{"compound": "AgNi₄Pd₄", "space_group": "I4/mmm", "method": "DFT-r2SCAN", "volume [Å³/atom]": 13.3}
{"compound": "B₃TiV", "space_group": "Cmcm", "method": "DFT-r2SCAN", "volume [Å³/atom]": 8.7}
{"compound": "Br₁₂Pb₅Sn", "space_group": "C2/m", "method": "r²SCAN+rVV10", "volume [Å³/atom]": 34.9}
{"compound": "In₃Sc₃Zr₂", "space_group": "P6₃/mcm", "method": "DFT-r2SCAN", "volume [Å³/atom]": 23.8}
{"compound": "Cu₂SnY₂", "space_group": "P4/mbm", "method": "DFT-r2SCAN", "volume [Å³/atom]": 21.0}
{"compound": "MgNiO₂", "space_group": "Pmmm", "system": "-4.5% uniaxial strain along [001]", "method": "AM05", "volume [Å³/atom]": 8.8}
{"compound": "CMn₂P₂Sr₂", "space_group": "C2/m", "method": "DFT-r2SCAN", "volume [Å³/atom]": 17.7}
{"compound": "Pt12CuIn3", "space_group": "P4/mmm", "method": "DFT-r2SCAN", "volume [Å³/atom]": 15.8}
{"compound": "Sr4ZnCdSi4O2S12", "space_group": "P-4", "system": "+2% uniaxial strain along [100]", "method": "MACE-MPA-0 (machine-learned potential)", "volume [Å³/atom]": 23.7}
{"compound": "Mo₄Ta", "space_group": "I4/mmm", "method": "r²SCAN+SOC", "volume [Å³/atom]": 16.1}
{"compound": "AsHf₄N₂Te", "space_group": "P-6m2", "method": "r²SCAN+D3(BJ)", "volume [Å³/atom]": 15.9}
{"compound": "MgMo2O4", "space_group": "Fd-3m", "method": "PET-OMAD-S (machine-learned potential)", "volume [Å³/atom]": 10.9}
{"compound": "Zr2Ag", "space_group": "I4/mmm", "measured": "volume 21.08 Å³/atom (diffraction)", "method": "PBE0", "volume [Å³/atom]": 21.4}
{"compound": "NaYPaS4", "space_group": "Imma", "method": "r²SCAN+rVV10", "volume [Å³/atom]": 27.2}
{"compound": "KMgBiI6", "space_group": "P312", "system": "+0.5% biaxial strain in the (0001) plane", "method": "DFT-HSE06", "volume [Å³/atom]": 45.5}
{"compound": "CuPbSr₂Te₄", "space_group": "P2/m", "method": "DFT-r2SCAN", "volume [Å³/atom]": 33.9}